Simulation summary

tetragonal BiHf₂SbSc₂ [I4mm, no. 107] by r²SCAN -> electrons per atom (filled shells, Sc 3d) 1.9, band centre from the Fermi level (filled shells, Sc 3d) -1.66 eV, electrons per atom (filled shells, Hf 5d) 3.2, band centre from the Fermi level (filled shells, Hf 5d) -1.68 eV, electrons per atom (filled shells, Bi 6s) 1.6, band centre from the Fermi level (filled shells, Bi 6s) -11.81 eV
triclinic H₁₀Mn₃N₄O₂S₈Sb₄ [P-1, no. 2] by r2SCAN+rVV10 -> net moment 0.00 μB/atom
hexagonal Al₆ScZr₂ [P6/mmm, no. 191] by r²SCAN -> quadrupole coupling size (Zr) 38.6 MHz, highest NQR line (Zr) 11.6 MHz, field gradient Vzz (Al) 1.87 ×10²¹ V/m², field gradient's asymmetry (Al) 0.06, quadrupole coupling size (Al) 6.64 MHz, highest NQR line (Al) 1.99 MHz
triclinic C₃₈H₃₆ [P-1, no. 2] by HSE -> calculated band gap 1.70 eV
single-layer PdS₂ in contact with PdTe₂ by r2SCAN+rVV10 with HSE06 band edges (remark: this method failed a lab check: a barrier's change between two contacts, against spectra) -> electron barrier 0.707 eV, hole barrier 1.53 eV
orthorhombic Al₂AsGaIn₂Sb₄ [Imm2, no. 44] by r²SCAN -> hole mass (harmonic mean over directions) 0.094 m_e
junction between ZnS₁₋ₓTeₓ (x = 0.25) and Ge (substrate: Ge(110)) by HSE06 + spin-orbit coupling -> hole barrier from the first layer into the second -1.349 eV, calculated first layer's gap 2.096 eV, calculated second layer's gap 0.716 eV
tetragonal TiSb₂(110) grown on hexagonal WC(10-10) by r2SCAN+rVV10 -> work of separation 3.06 J/m², shortest distance across 2.08 Å, contact potential -0.678 eV
tetragonal CdMg₂Se₄Zn [I-42m, no. 121] by r²SCAN -> hole mass (harmonic mean over directions) 0.408 m_e
Er₂O₇Sn₂ pyrochlore by r²SCAN -> shear modulus 106 GPa, Young's modulus 268 GPa, Poisson ratio 0.27, density 8.25 g/cm³, hydrostatic bulk modulus 193 GPa, universal anisotropy index 0.04; vs observed: bulk modulus = 193 GPa (polycrystal, ultrasonic resonance)
hexagonal Al₂BC₃Ga [P6₃mc, no. 186] by r2SCAN+rVV10 -> density 3.52 g/cm³, cohesive energy 5.75 eV/atom
alpha-Mg2V2O7 [P21/c], Li on Mg's site, site 4e at 0.31 0.11 0.18 by HSE (remark: further charges may be stable) -> transition level above valence band (+1/-1) 0.92 eV, transition level below conduction band (+1/-1) 3.86 eV
orthorhombic GaNaO₆Te₂ [Pbca, no. 61] by r²SCAN -> electron mass (along c) 0.57 m_e, electron mass (along b) 0.59 m_e, electron mass (along a) 0.80 m_e
HfTiMo2 [P4/mmm] by PET-OMAD-S (machine-learned potential) -> lowest optical phonon at the zone centre (negative if imaginary) 104.8 cm⁻¹
BaMn2O(PO4)2 [C2] by r2SCAN+U shifted to the HSE06 gap -> refractive index at long wavelengths 1.79, electronic permittivity 3.22, refractive index at 589 nm 1.84, birefringence at long wavelengths 0.119, birefringence at 589 nm 0.134, Abbe number 23
trigonal AcCrO₆Te [P312, no. 149] by r2SCAN+U -> field gradient Vzz (Cr) 1.10 ×10²¹ V/m², field gradient's asymmetry (Cr) 0.02, quadrupole coupling size (Cr) 3.99 MHz, highest NQR line (Cr) 2.00 MHz, field gradient Vzz (Ac) -29.9 ×10²¹ V/m², field gradient's asymmetry (Ac) 0.00